DFT results

A (001) slab of ZrZnMgO4 (Imma, No. 74) (top layer Zn, then 2 O, from the bulk band edges) was studied in DFT-HSE06, where its E_vac − E_CBM equals 2.09 eV.

Within DFT-r2SCAN, Au3Pd4Mn (I4/mmm, No. 139) is found to have an absorption cross section per unit volume of a small sphere in water from 400 to 700 nm of 17 μm²/μm³ and an absorption cross section per unit volume of a small sphere in water from 700 to 1350 nm of 5.1 μm²/μm³.

Within DFT-r2SCAN, Pd6AgSn (P4/mmm) is found to have a number of electrons in occupied 5p states per Sn atom of 2.4 and a barycentre of the filled part of the Sn 5p band referenced to the Fermi energy of -4.26 eV.

hafnium germanate (001) covered by hafnium(10-10) was studied in r2SCAN+rVV10 (remark: this method failed a lab check: work of separation), where its work of separation equals 3.57 J/m2.

A (100) slab of TiSrO3 (P21/m, No. 11) (d_slab = 10.8 Å) was studied in DFT-r2SCAN, where its theoretical lowest direct band-gap energy E_dir equals 3.869 eV. In the lab, bulk TiSrO3 (cubic perovskite) shows a smallest direct gap of 3.75 eV (Γ-Γ).

Within DFT-r2SCAN, Mg3CuSn (Pmma) is found to have an average atomic basin volume of magnesium from Bader analysis of 8.0 Å^3, an average atomic basin volume of copper from Bader analysis of 36.2 Å^3 and an average atomic basin volume of tin from Bader analysis of 41.9 Å^3.

Within DFT-r2SCAN, CuNi2Co (R-3m, No. 166) is found to have a perceptual lightness L* of 84, a CIELAB red-green coordinate a* of 2, a b* coordinate in CIELAB colour space of 2 and a chroma (C*ab) of 3.

Zn2CdBeTe4 (Cm, No. 8) was studied in PET-OMat-S (machine-learned potential), where its K0 equals 43 GPa.

C8H6S2 (P21/c, No. 14) was studied in rVV10, where its atomic volume equals 11.4 Å3/atom. In experiments on it, the volume is 11.00 Å³/atom (100 K, diffraction).

Within DFT-HSE06, TaRbO3 (R-3, No. 148) is found to have a theoretical electronic band gap of 6.07 eV.

Within r2SCAN with HSE06 band edges, Si replacing Al in AlLu3O6 (Cmc21, No. 36) (at the allowed chemical potentials that minimize its formation energy) (remark: further charges may be stable) is found to have a formation energy E_f of the defect with charge +1 for a Fermi level at the top of the valence band of -3.79 eV.

Cs3PoF8 (I-42m, No. 121) was studied in DFT-r2SCAN, where its paramagnetic Curie temperature θp equals 267 K.